Computed values

Q: What does r2SCAN+rVV10 give for trigonal CdMgPbBr6 [P-31c, #163]?
A: The bromine 4p band centre (filled states only, valence band top at zero) is -1.62 eV.

Task: estimate the PET-OMAD-S (machine-learned potential) result for tetragonal AlGa2InSb4 [I-4, #82].
Answer: G_VRH 24.89 GPa, Young's modulus (Voigt–Reuss–Hill average) 63.51 GPa, single-crystal elastic constant C11 68.78 GPa, single-crystal elastic constant C12 36.44 GPa, single-crystal elastic constant C13 36.25 GPa and single-crystal elastic constant C33 69.46 GPa

Q: What does DD-r2SCANH with spin-orbit coupling give for trigonal Nb2MgO6 [P-3, #147]?
A: The calculated energy gap is 5.84 eV.
Measurements on Nb2MgO6 (Pbcn) find an optical gap of 4.2 eV (single crystal, 15 K, optical absorption edge).

Task: estimate the HSE06 result for triclinic C4H5AgN4S2 [P-1, #2].
Answer: calculated minimum direct band gap 4.14 eV and calculated Eg^SOC 4.12 eV

Task: estimate the PET-OMat-S (machine-learned potential) result for Sc6Pd4AlIn [I4/mmm].
Answer: ΔHf -0.74 eV atom⁻¹

Task: estimate the PBEsol+DMFT result for tetragonal Rh2FeHf3 [P4/mmm, #123] ((001) biaxial strain, ε = -1.2%).
Answer: calculated energy gap 0.00 eV

Task: estimate the r²SCAN result for a (111) slab of cubic AlKO2 (remark: perhaps lowered by a distortion).
Answer: surface energy per unit area 1.03 J m-2

Q: What does r²SCAN give for rock-salt SnTe [Fm-3m]?
A: The a-axis length is 6.372 Å, the mass per unit volume is 6.324 g/cm3, the avg. NN distance rNN is 3.186 Å and the average distance from Sn to its 6 nearest neighbors is 3.186 Å.
Measurements on SnTe (Fm-3m) find a = 6.313 Å (fcc, 298 K) and a density of 6.45 g/cm³ (cubic).

Task: estimate the PBEsol result for CrSn2 [P6222] (-0.75% biaxial strain in the (0001) plane).
Answer: V/N 19.4 Å^3/atom
Experiment gives unstrained CrSn2 (Fddd) a volume of 19.68 Å³/atom (diffraction).

Task: estimate the r²SCAN result for a (11-1) slab of monoclinic Pt2MgSi2 [C2/m, #12].
Answer: surface energy per unit area 1.13 J m-2

Task: estimate the SG4 result for a neutral Mg vacancy (site 2 of 3) in Mg5Ag5Zn2 [C2/m] (36-atom cell).
Answer: density of states within about 0.4 eV of the Fermi energy 0.314 states/eV per atom

Task: estimate the CCSD(T) embedded in RPA+ result for Na migration by the vacancy mechanism in NaCl (rock-salt, charge -1).
Answer: barrier height for a single migration step of 3.97 Å (shortest jump length) 0.66 eV

Task: estimate the r2SCAN+rVV10 result for triclinic SnCd5Li6Sb4 [P1, #1].
Answer: mass per unit volume 5.41 g/cm3, formation energy ΔEcp relative to the most competing phases 14 meV/atom and atomization energy per atom 2.36 eV atom⁻¹

Task: estimate the r²SCAN result for Hf2CAs [R3m].
Answer: unscreened intraband plasma energy 4.11 eV, lowest of the three principal unscreened plasma energies 3.10 eV, lowest plasmon energy ħω_pl 20.15 eV, percentage of solar radiation absorbed by an opaque slab 56 %, luminous transmittance of a 10 nm thick film 32 % and width of the photon-energy range with hyperbolic dispersion 0.47 eV

Task: estimate the r²SCAN result for EuCo2Al9 [P6/mmm].
Answer: d ln μ/d ln V of the magnetic moment μ 0.00 and bulk modulus 92.4 GPa

Q: What does r2SCAN+rVV10 give for amorphous Hf-Ge-O (cation ratio Hf:Ge = 92:8) (remark: a learned potential made the glass)?
A: The clamped-ion relative permittivity is 4.29 and the static dielectric constant is 19.0.

Task: estimate the PBEsol result for tetragonal CuO [P42/mmc, #131] (-2.4% axial strain in the [100] direction).
Answer: lowest optical phonon frequency at Γ (imaginary shown as negative) 169.2 cm⁻¹

Task: estimate the r²SCAN result for orthorhombic perovskite OsCaO3.
Answer: nearest-neighbour bond length d(Os–O) 2.00 Å and nearest-neighbour bond length d(Ca–O) 2.29 Å

Q: What does r²SCAN give for Ca2Pt4ZnSb3 [P-4m2]?
A: The ρ × λ (worst axis) is 21.7 ×10⁻¹⁶ Ω m².

Q: What does r²SCAN give for tetragonal FeMn2Ti3 [P4/mmm, #123] ((001) biaxial strain, ε = +1.5%) (remark: doubtful; without LO-TO splitting)?
A: The ω_max(Γ) is 265 cm⁻¹.

Q: What does r²SCAN give for monoclinic CdCu2SiSeTe3 [Cm, #8] (-3% axial strain in the [100] direction)?
A: The calculated lowest direct bandgap is 0.698 eV.

Q: What does r²SCAN give for orthorhombic SnPd4B [Cmc21, #36]?
A: The avg. Bader vol. (Pd) is 17.0 Å^3, the avg. Bader vol. (Sn) is 17.2 Å^3 and the avg. Bader vol. (B) is 6.4 Å^3.

Task: estimate the PBEsol result for Sc4RhCu3 [P4/mmm].
Answer: single-crystal elastic constant C33 149.0 GPa, single-crystal elastic constant C44 51.61 GPa, VRH Poisson's ratio 0.333, vL (polycrystal) 5.228 km/s, polycrystalline shear wave velocity 2.616 km/s and Debye temperature from elastic constants 343.5 K

Task: estimate the r²SCAN result for tetragonal CaSO4 [I41/a, #88].
Answer: electron effective mass m* 1.40 mₑ